Computed values

With HSE06, we obtain for the (011) Mn(H2PO4)2·2H2O surface in No. 14 (outermost layer half a plane of H4O2, subsurface O, PO, H, HO, O, half a plane of H4O2 and H, from the bulk band edges) a surface ionization potential (IP) of 6.19 eV. Calculations on the (010) surface of AuAsTe in Pnma (9.0 Å film) with mBEEF yield a surface ionization potential (IP) of 5.07 eV. With HSE06, we obtain for the (110) AgHg2InS4 surface in No. 121 (outermost layer AgInS2, subsurface Hg2S2, from the bulk band edges) a surface ionization potential (IP) of 6.04 eV. With r2SCAN, we obtain for the (011) scandium orthotantalate surface in No. 14 a surface ionization potential (IP) of 7.87 eV. With HSE06, we obtain for the (001) ScBiO3 surface in No. 14 (15.0 Å slab) a surface ionization potential (IP) of 6.07 eV. Calculations on the (010) Ba3CaSb2O9 surface in No. 15 (outermost layer Ba2O2 (out of Ba2Sb2O2), subsurface 2 O, 2 Sb (out of Ba2Sb2O2) and 4 O, from the bulk band edges) with HSE06 yield a surface ionization potential (IP) of 5.64 eV. With HSE06, we obtain for the (001) CaGe4O9 surface in No. 5 (outermost layer O, subsurface Ge, from the bulk band edges) a surface ionization potential (IP) of 9.03 eV. Calculations on the (101) BZO surface in No. 74 (outermost layer ZrO2, subsurface BaO, from the bulk band edges) with HSE06 yield a surface ionization potential (IP) of 6.29 eV. Calculations on a sheet of Te2Se (two layers, turned 180°, Te over Te) with LDA (remark: doubtful) yield an ionization potential (IP) of 5.80 eV. Calculations on the (111) Y2MgHfO6 surface in No. 14 (outermost layer O, subsurface 2 O, O and O, from the bulk band edges) with HSE06 yield a surface ionization potential (IP) of 7.72 eV. Calculations on the (111) surface of La3Si6N11 in P4bm (ending in half a plane of N over 2 La, from the bulk band edges) with HSE06 yield a surface ionization potential (IP) of 4.76 eV. In experiments on GeS (orthorhombic layered, Pnma), the surface ionisation energy is 5.74 eV (XPS). Calculations on the (101) surface of GeS in P4/nmm (ending in S over Ge, from the bulk band edges) with HSE06 yield a surface ionization potential (IP) of 5.10 eV. With r2SCAN+rVV10, we obtain for the (010) Al5As3S3 surface in No. 33 a surface ionization potential (IP) of 6.19 eV. Calculations on a (001)-oriented surface of usovite (Ba2CaMgAl2F14) (outermost layer F, subsurface Mg, from the bulk band edges) with HSE06 yield a surface ionization potential (IP) of 10.13 eV. Calculations on the (100) surface of LiMgAs in F-43m with r2SCAN yield a surface ionization potential (IP) of 4.18 eV. Calculations on the (001) stannite-type copper magnesium tin selenide surface with r2SCAN yield a surface ionization potential (IP) of 5.06 eV.